a-Ga18Ge35Te26Se21 was studied in r²SCAN with HSE06's shift (remark: a learned potential made the glass), where its n (λ = 1550 nm) equals 3.983.

Within r2SCAN, K8TaMo7O24 (P4/mmm) is found to have a magnetic moment per atom of 0.00 μB per atom.

orthorhombic Ag5Ca6Si (Cmmm, orthorhombic) was studied in r2SCAN, where its unscreened plasma energy of the conduction electrons equals 3.86 eV, its lowest bare plasma energy over all polarisations equals 3.75 eV, its lowest volume plasmon energy Ep equals 10.90 eV, its LSPR quality factor −ε′/ε″ (λ = 633 nm) equals 1.2, its solar absorptance at zero transmittance equals 33 % and its T_vis of a 10 nm film equals 50 %.

Within HSE06, an Y-on-Ba substitution in cubic TaBaF7 (Pa-3, cubic) (site 4b at 0.5 0.5 0.5) (remark: further charges may be stable) is found to have an ε(+/0) − Ev of 7.31 eV and a donor ionization energy (+/0) of 0.75 eV.

monolayer PtSe2 in contact with NbSe2 was studied in r²SCAN+rVV10, where its unrelaxed work of adhesion equals 0.303 J m⁻², its interfacial spacing equals 3.27 angstrom, its contact work function equals 5.77 eV and its sheet-induced vacuum level shift equals -0.334 eV.

Within r²SCAN+rVV10, monoclinic C5H18Cl3N5O3RuS (P2_1, monoclinic) is found to have a conduction-band effective mass of 11.00 m_e.

monoclinic Nb2Ac5O12 (C2/m, monoclinic) was studied in r2SCAN, where its average Bader volume per Ac atom equals 22.5 Å^3, its average Bader volume per Nb atom equals 9.9 Å^3 and its average Bader volume per O atom equals 15.9 Å^3.

the 4H-SiC(000-1)–ZrIr3 interface was studied in r2SCAN, where its interfacial energy σ equals 1.23 J m⁻².

Within LDA, rhombohedral Tl3AsTe3 (R3m, rhombohedral) is found to have a mean atomic volume of 30.6 A^3/atom.

Within r²SCAN+rVV10, the Fm-3m TiN(100)/P6_3/mmc SrIn2P2(0001) interface is found to have a shortest distance across the interface of 2.50 angstrom and an interface dipole (ID) of -1.56 eV.

LaY2Sc2 (P4/mbm) was studied in r2SCAN, where its Vzz(La) equals 9.45 ×10²¹ V/m², its asymmetry parameter of the electric field gradient at La equals 0.00, its absolute value of eQV_zz/h at the lanthanum nucleus equals 47.1 MHz, its maximum lanthanum nuclear quadrupole resonance (NQR) frequency equals 10.1 MHz, its Vzz(Y) equals -2.19 ×10²¹ V/m² and its asymmetry parameter of the electric field gradient at Y equals 0.08.

trigonal TiHf2SSe5 (P3m1, trigonal) was studied in HSE06+D3, where its mean atomic volume equals 24.0 A^3/atom.

Within LDA, hexagonal Pd2S (P6_3/mmc, hexagonal) is found to have a mean atomic volume of 15.1 A^3/atom.

Within r²SCAN+U+rVV10, a (100) slab of dittmarite-type NH4CoPO4·H2O (O-terminated, with 2 H beneath) is found to have an outward relaxation of surface O atoms relative to the slab center of -0.15 angstrom.

Holes in monoclinic RuFeP4 (P2/m, monoclinic) was studied in HSE06 with spin–orbit coupling, where its peak relaxation-time-normalized power factor at 300 K equals 13 ×10¹⁰ W/(m K² s), its peak relaxation-time-normalized power factor at 600 K equals 44 ×10¹⁰ W/(m K² s) and its peak relaxation-time-normalized power factor at 900 K equals 76 ×10¹⁰ W/(m K² s).

hexagonal AlOsThH2 (P6_3/mmc, hexagonal) was studied in r2SCAN, where its mean atomic volume equals 13.7 A^3/atom.

Within r²SCAN and PBEsol+U, orthorhombic Fe2La2S5 (Cmc2_1, orthorhombic) is found to have a C11 of 144 GPa, a C12 of 62.4 GPa, a C13 of 54.6 GPa, a C22 of 130 GPa, a C23 of 46.1 GPa and a C33 of 115 GPa.

Within r2SCAN, hexagonal AlAuS2 (P6_3/mmc, hexagonal) is found to have an in-plane (ab) hole effective mass of 0.76 m_e and a hole effective mass along c of 0.65 m_e.

Within r2SCAN, monoclinic IrRb4O4 (C2/m, monoclinic) is found to have an Ir-projected spin moment magnitude from a calculation with spin-orbit coupling of 1.12 μB and an O-projected spin moment magnitude from a calculation with spin-orbit coupling of 0.26 μB.

rhombohedral ZnSiF6 (R-3, rhombohedral) (at 300 K) was studied in r2SCAN, where its lattice thermal conductivity κL of an individual 100 nm crystallite along the a axis equals 3.4 W m-1 K-1, its intragranular κ_lat along the b axis (grain size 100 nm) equals 3.4 W m-1 K-1 and its lattice thermal conductivity κL of an individual 100 nm crystallite along the c axis equals 4.5 W m-1 K-1.

Within r²SCAN+U, 4H-MnBaO3 is found to have a maximum on-site magnetic moment of 2.56 μB, a net magnetization of 0.00 T and an energy by which FM order is favored over the best competing order of -56 meV per magnetic atom. Experimentally, MnBaO3 (P63cm) has an ordered moment of 1.31 μB (for Mn, at 1.7 K, by neutron diffraction, on a powder).

KMnTe2 (I-4m2) was studied in r2SCAN, where its B0 equals 23 GPa.

monoclinic Pd2Mg3Ba2 (C2/m, monoclinic) was studied in r2SCAN, where its Vzz(Ba) equals -9.58 ×10²¹ V/m², its asymmetry parameter of the electric field gradient at Ba equals 0.42, its absolute value of eQV_zz/h at the barium nucleus equals 54.7 MHz, its maximum barium nuclear quadrupole resonance (NQR) frequency equals 28.1 MHz, its Vzz(Pd) equals 7.37 ×10²¹ V/m² and its asymmetry parameter of the electric field gradient at Pd equals 0.87.

monoclinic AuPt2Sr8 (C2/m, monoclinic) was studied in r2SCAN, where its resistivity–mean free path product along the worst axis equals 41.1 ×10⁻¹⁶ Ω m².

trigonal Zn5CdSe2Te4 (P3m1, trigonal) was studied in r2SCAN, where its conduction-band effective mass equals 0.12 m_e.

monoclinic WZnO4 (P2/c, monoclinic) was studied in a fit to the RPA's screening (on r²SCAN's bands), where its reciprocal screening length equals 1.45 Å⁻¹.

trigonal Sb3AlN3P (P3m1, trigonal) was studied in AM05+SOC, where its N(E) within ~0.2 eV of EF equals 0.130 states/eV per atom.

SrLaCuRuO6 (Pc) was studied in r²SCAN+U, where its mean atomic volume equals 12.3 A^3/atom.

Within DD-RSH-CAM+SOC, KTlCu4Nb2S8 (Pm) (-2% biaxial strain in the (100) plane) is found to have a calculated Eg^dir of 2.942 eV.

Within r²SCAN with independent particles and HSE06's gap, where absorption reaches 1 per μm, 1:2 ordered perovskite Ta2MgBa3O9 (on the r2SCAN structure) (remark: by direct transitions alone, 0.34 eV above the indirect gap) is found to have a calculated Eg^opt of 5.22 eV.

tetragonal Sn2Ni2Sr (P4/nmm, tetragonal) was studied in r2SCAN, where its width of the hyperbolic frequency range equals 0.00 eV and its mean ε2 over 800–2500 nm (interband only, no Drude term) equals 37.

Within r2SCAN, orthorhombic PdSr2F6 (Cmce, orthorhombic) is found to have a minimum palladium–fluorine bond distance d_min of 1.98 angstrom and a minimum strontium–fluorine bond distance d_min of 2.47 angstrom.